Calculated properties

Q: What does r²SCAN give for Li4FeSbPo2O12 (P1)?
A: The V/N is 10.7 A^3/atom.

Task: estimate the r²SCAN result for Al39AsP40 (Cm).
Answer: V/N 20.6 A^3/atom

Task: estimate the MACE-MPA-0 (machine-learned potential) result for Hf2Pt2Co2ZnGa (P-4m2).
Answer: V/N 15.1 A^3/atom

Q: What does AM05 give for Ru?
A: The V/N is 13.2 A^3/atom.
Experiment gives it a volume of 13.57 Å³/atom (diffraction).